Calculated properties

NbV3O8 [Cm]
functional: DFT (r2SCAN)
net magnetic moment μ: 0.33 μB per atom

ZrO(CO<sub>3</sub>) (zirconyl carbonate) [#12]
functional: r²SCAN+rVV10
net magnetic moment μ: 0.00 μB per atom

MnFe<sub>4</sub>Co<sub>2</sub>Pt [#139], cell parameters taken from MnFe<sub>4</sub>Co<sub>2</sub>Ni
functional: DFT (PBEsol)
net magnetic moment μ: 2.08 μB per atom

W<sub>4</sub>MnSi<sub>2</sub> [#67]
functional: DFT (r2SCAN)
remark: the magnetic order is undecided
net magnetic moment μ: 0.00 μB per atom

PbFe2(P2O7)2 [P-1]
functional: r²SCAN+U
net magnetic moment μ: 0.00 μB per atom

NbIrCoAl [#216]
functional: TPSS
net magnetic moment μ: 0.50 μB per atom

KCuNiF<sub>6</sub> [#216]
functional: r²SCAN+U
net magnetic moment μ: 0.00 μB per atom

YSc2Zr [R-3m]
functional: DFT (r2SCAN)
net magnetic moment μ: 0.00 μB per atom

EuB<sub>6</sub> (europium hexaboride) [#221]
functional: HSE06+D3
net magnetic moment μ: 1.00 μB per atom
experiment: net moment 1 μB/atom

CaNiZn [#189]
functional: DFT (r2SCAN)
net magnetic moment μ: 0.00 μB per atom

CuBe<sub>2</sub>CoO<sub>4</sub> [#194]
functional: r²SCAN+U
net magnetic moment μ: 0.00 μB per atom

Y2Cr2C3 [C2/m]
functional: DFT (r2SCAN)
net magnetic moment μ: 0.00 μB per atom

CeMnSi2 [Cmcm]
functional: DFT (r2SCAN)
net magnetic moment μ: 0.00 μB per atom
experiment: net moment 0.5 μB/atom (extrapolated to infinite field, at 4.2 K, by magnetic measurements, on a polycrystal)

Mn2Pd4InSb [R-3m]
functional: DFT (r2SCAN)
net magnetic moment μ: 1.11 μB per atom

ZnGaAlAs<sub>2</sub>S [#44]
functional: hybrid DFT (HSE06)
net magnetic moment μ: 0.00 μB per atom

cesium-I
functional: vdW-DF-cx
net magnetic moment μ: 0.17 μB per atom

NiTe<sub>2</sub>O<sub>6</sub>F<sub>2</sub> [#147]
functional: N12
net magnetic moment μ: 0.18 μB per atom

Cs<sub>2</sub>PtAs<sub>2</sub> [#63]
functional: DFT (r2SCAN)
net magnetic moment μ: 0.00 μB per atom

Ti<sub>2</sub>Mo<sub>4</sub>ZnGeC<sub>4</sub> [#187]
functional: DFT (r2SCAN)
net magnetic moment μ: 0.00 μB per atom

MnPd<sub>6</sub>Au<sub>12</sub> [#148]
functional: DFT (r2SCAN)
net magnetic moment μ: 0.00 μB per atom

PdRhO2 [R-3m]
functional: hybrid DFT (HSE06)
net magnetic moment μ: 0.00 μB per atom

Zr<sub>3</sub>HgO [#221]
functional: r²SCAN+rVV10
remark: the magnetic order is undecided
net magnetic moment μ: 0.00 μB per atom

Ti<sub>2</sub>MnPt<sub>2</sub>CoAl<sub>2</sub> [#115]
functional: DFT (LDA)
net magnetic moment μ: 0.03 μB per atom

hexagonal zirconium ruthenium phosphide
functional: DFT (r2SCAN)
net magnetic moment μ: 0.00 μB per atom

La<sub>2</sub>FeCo<sub>3</sub> [#8]
functional: DFT (r2SCAN)
net magnetic moment μ: 0.00 μB per atom

Na4RuGe [P4/nmm]
functional: DFT (r2SCAN)
net magnetic moment μ: 0.00 μB per atom

Li<sub>2</sub>NiSn [#216]
functional: DFT (r2SCAN)
net magnetic moment μ: 0.00 μB per atom

CoO (cobalt(II) oxide) [#160]
functional: HISS
net magnetic moment μ: 0.00 μB per atom

Sr3NiPt5 [P-3m1]
functional: DFT (r2SCAN)
net magnetic moment μ: 0.00 μB per atom

MnNiRuGe [#216]
functional: DFT (r2SCAN)
net magnetic moment μ: 1.25 μB per atom

Al6C5 [P-3m1]
functional: DFT (r2SCAN)
net magnetic moment μ: 0.00 μB per atom

WMo<sub>2</sub>Co [#166]
functional: DFT (r2SCAN)
net magnetic moment μ: 0.39 μB per atom